Formula, Symmetry, Case, expt., Theory, Mean atomic volume [Å³/atom]
YScAlN3, P3m1, -2% biaxial strain in the (0001) plane, -, SevenNet-l3i5 (machine-learned potential), 11.2
antifluorite disodium selenide, -, -, volume 26.31 Å³/atom (diffraction), DFT (LDA), 24.7
cesium calcium chromium iodide Cs4CaCr3I12, Im-3, -, -, DFT (r2SCAN), 40.9
Cd2(CN2)F2, P2/m, -, -, DFT-PBEsol, 14.2
ordered Ge0.75Si0.25, P-4m2, -, -, GFN1-xTB (tight binding), 23.7
intermetallic BaCd, Pm-3m, -, -, DFT-PBEsol, 35.7
indium(III) phosphide (InP), -, at 1.5 GPa, InP (F-43m) at ambient pressure: volume 25.03 Å³/atom (diffraction), PET-MAD-S 1.6+D3(BJ) (machine-learned potential), 24.8
Cs4TaS4I, Pmc21, -, -, DFT (r2SCAN), 46.1
beryllium tungstate (BeWO4), F-43m, -, -, PET-OMat-S+D3(BJ) (machine-learned potential), 20.5
sodium palladium antimonide Na2PdSb2, Cmcm, -, -, DFT (LDA), 24.2
hafnium vanadium niobium nitride HfVNb2N4, P-6m2, -, -, DFT (r2SCAN), 10.4
bastnäsite-(Y) (yttrium carbonate fluoride), -, -, -, DFT (r2SCAN), 10.5
BiSbBr2, C2/m, -, -, r2SCAN+D4, 34.7
rubidium molybdenum fluoride RbMoF4, P4/mbm, -, -, DFT (r2SCAN), 17.2
NH4GeI3, R3m, -, -, rev-vdW-DF2, 23.2
LuTl3, Pm-3m, -, volume 25.18 Å³/atom (diffraction), DFT (LDA), 23.8